[r2SCAN] La2Pd8Sb (Amm2): Fermi-level density of states g(EF) in the presence of SOC = 0.38 per eV per atom
[N12] TaTi3V6W2 (R3m): DOS near EF (about ±0.4 eV) = 1.558 states/eV per atom
[r²SCAN+rVV10] Cd8CuHg2MoSe4Te8 (Cm): cell volume per atom = 31.2 Å³/atom
[revPBE] Sc5Ga3 (P63/mcm): magnetization M = 0.00 μB per atom
[r²SCAN+rVV10] BaKO6PdTa(11-20) slab (R3m): specific surface energy = 1.38 J m-2
[r²SCAN+rVV10] orthorhombic PdSi(101) on rhombohedral YOF(0001), coincidence cell 2: minimum interfacial distance = 2.52 angstrom, interface dipole barrier = 0.370 eV
[r²SCANh, of the electrons alone, at long wavelengths] Ba2Nb2O7 (Cmcm): n_max − n_min = 0.140, optical index n = 2.106
[rVV10] solid hydrogen peroxide (HO), (110) biaxial strain, ε = +1.6%: cell volume per atom = 7.8 Å³/atom [experiment: unstrained HO (P41212): volume 8.24 Å³/atom (diffraction)]